compound, space group, theory, remark, formation energy [eV/atom], observed
orthorhombic lithium iron molybdenum oxide Li4Fe3MoO8, C222, r2SCAN+U, -, -1.96, -
hexagonal vanadium molybdenum carbide VMo2C3, P-6m2, PBE, -, -0.17, -
monoclinic CsZrI2F5, P2/m, r2SCAN+rVV10, -, -2.89, -
orthorhombic diantimony trioxide, Imm2, PBE, -, -1.28, "Sb4O6 (senarmontite, Fd-3m): formation enthalpy = -344.3 kcal/mol (298 K)"
trigonal magnesium gallium sulfide, P-3m1, r2SCAN+rVV10, -, -1.08, -
trigonal EuGeTaO6, P312, r2SCAN, -, -2.71, -
Cs4Tc2TeCl10, I4/mmm, r2SCAN+rVV10, -, -1.61, -
LaBN2, R-3m, PBE, -, -1.27, -
KAlSi, F-43m, PBEsol+D3(BJ), -, 0.33, -
monoclinic barium gold carbide Ba2AuC2, C2/m, PBE, -, -0.20, -
vacancy-ordered double perovskite rubidium hexachlorotellurate(IV), Fm-3m, r2SCAN+rVV10, -, -1.56, "formation enthalpy = -1231 kJ/mol (powder, 298 K, solution calorimetry in hydrochloric acid)"
Chevrel-phase Li2Mo3S4, -, B3LYP, -, -1.07, -
rhombohedral nickel copper beryllium silicide Ni7Cu2Be3Si2, R-3m, r2SCAN, -, -0.34, -
CsRbO, P2/m, r2SCAN+rVV10, -, -1.13, -
rhombohedral LiSr2Rh3 intermetallic, R-3m, PBEsol, -, -0.17, -
tetragonal TiRu2Cu intermetallic, P4/mmm, PBE, -, -0.16, -
trigonal CdBeSSe, P3m1, PBEsol, -, -0.58, -
orthorhombic barium zirconium oxide Ba4Zr5O14, Cmmm, r2SCAN, -, -3.58, -
monoclinic In2Ga4PSbAs4, Pm, SevenNet-l3i5 (machine-learned potential), -, -0.27, -
orthorhombic cesium strontium chloride, Cmcm, r2SCAN+rVV10, -, -2.69, -
tetragonal ordered Nb0.5Ta0.5C, P4/nmm, LDA, doubtful: it includes the strain energy of another functional's geometry, -0.71, -
orthorhombic calcium manganese iron oxide CaMnFe2O6, Amm2, r2SCAN+U, -, -2.08, -
Y2(CO3)3, C2, r2SCAN, -, -2.33, -
cubic lead diiodide, Fd-3m, r2SCAN+rVV10, -, -0.73, PbI2 (P-3m1): formation enthalpy = -175 kJ/mol (298 K)
orthorhombic lithium titanium fluoride LiTiF3, Fddd, r2SCAN+U, -, -3.19, -
rhombohedral scandium gallium aluminum nitride Sc2GaAlN4, R3m, PW91, doubtful: it includes the strain energy of another functional's geometry, -1.45, -
cubic vanadium ruthenium arsenide V14RuAs, Pm-3m, r2SCAN, -, -0.18, -
trigonal tantalum heminitride, P-3m1, r2SCAN, -, -0.91, Ta2N (phase not stated): formation enthalpy = -0.9359 eV/atom (298 K)
rhombohedral iron chromium vanadium oxide Fe2CrVO6, R3, r2SCAN, -, -2.12, -
MoBeB, P-6m2, r2SCAN, -, -0.41, -
orthorhombic ScPtZn intermetallic, Cmcm, PBE, -, -0.94, -
hexagonal BaHgSn intermetallic, P63mc, r2SCAN+rVV10, -, -0.72, -